Calculated properties

We ran PBEsol+DMFT at 600 K with a fixed double counting, paramagnetic on Mn2Fe2SiP in P-6 (double counting: fixed, kelvin: 600) and found that its DMFT bandgap E_g in the PM phase is 0.0 eV, its largest long-time local moment (z component, paramagnetic DMFT) is 2.7 μ_B and its maximum DMFT instantaneous local moment √⟨m_z²⟩ is 3.08 μ_B.
We ran DFT-r2SCAN on the (001) surface of CsIr2Ge2 in I4/mmm and found that its γ_surf is 0.3 J m⁻².
When In2GaN3 in Immm is calculated with MACE-MPA-0 (machine-learned potential), the average volume per atom is 12 Å³ per atom.
We ran r2SCAN+rVV10 on U3Sb2As3 in I4/mmm (remark: the crystal is unstable) and found that its energy release (−ΔE) for reaction with water ice is 2.29 eV per molecule.
When KLi3Br4 in I-42m is calculated with DFT-r2SCAN, the calculated density is 2.92 g/cm^3, the formation energy with respect to competing phases is 46 meV/atom and the cohesive energy (E_coh) is 3.12 eV atom⁻¹.
When K2NiAlF6 in I4/mmm is calculated with r2SCAN+U, the formation energy from the elements is -3.0 eV atom⁻¹.
We ran DFT-r2SCAN on Li3Ge2Si4N9 in P1 and found that its calculated density is 3.69 g/cm^3, its formation energy with respect to competing phases is 16 meV/atom and its cohesive energy (E_coh) is 5.14 eV atom⁻¹.
When a two-dimensional structure of Hf2TeSe3 in P-3m1 (2-layer slab) is calculated with PBE+D3(BJ), the energy of cleavage is 0.5 J m⁻².
When KTi2(BO3)3 in P63/m is calculated with r2SCANh, the average volume per atom is 12 Å³ per atom.
We ran HSE06+D3 on CdIBr in Pmn21 and found that its average volume per atom is 31 Å³ per atom.
We ran PBEsol+D3 on wurtzite zinc(II) sulfide in P63mc (ε_biax = -2% in the (0001) plane) and found that its reciprocal of the direction-averaged inverse hole effective mass is 0.434 mₑ, its strain energy E_s is 8.806 meV/atom and its ⟨σ_∥⟩ (tension positive) is -3.558 GPa. Experiment gives unstrained ZnS (P63mc) a hole mass of 1.4 m_e (along c, top).
We ran constrained RPA (on PBEsol's bands without spin) on calcite-type vanadium(III) borate in R-3c and found that its U_cRPA (frontier d bands) is 3.7 eV, its Hund's exchange J_H of the frontier d bands from constrained RPA is 0.46 eV, its U/W for the frontier d manifold in the constrained random-phase approximation is 3.05 and its ratio of the intersite electron-transfer energy cost to the hopping-induced orbital broadening is 2.32.
When In3AsSb2 in P3m1 is calculated with DFT-PBEsol (remark: doubtful), the isotropic shear modulus μ (Hill approximation) is 21.43 GPa, the aggregate Young's modulus Y (VRH) is 55.61 GPa, the elastic tensor component C11 is 76.86 GPa, the elastic tensor component C12 is 33.51 GPa, the elastic tensor component C13 is 25.06 GPa and the elastic tensor component C33 is 91.04 GPa.
When TlCrBrCl2 in Cmcm is calculated with DFT-r2SCAN, the maximum local magnetic moment is 3.36 μ_B, the net magnetization is 0.00 T and the energy change from FM to the most stable non-FM ordering is -65 meV per magnetic atom.
We ran DFT-r2SCAN on osbornite (titanium mononitride) (uniaxial [110] strain of -3.6%) and found that its density of states N(E) averaged over approximately E_F ± 0.2 eV is 0.398 states/eV per atom, its Fermi velocity averaged over the Fermi surface is 7.311 10⁵ m/s, its orientationally averaged unscreened plasma frequency is 7.958 eV, its orientation-averaged ρλ product is 5.972 10⁻¹⁶ Ω m², its strain energy E_s is 19.16 meV/atom and its uniaxial stress (+ tensile, − compressive) is -18.36 GPa. As measured, unstrained TiN (Fm-3m) has a plasma energy of 7 eV.
We ran DFT-r2SCAN on MnCo3C in Pm-3m and found that its net magnetic moment μ is 1.5 μB per atom.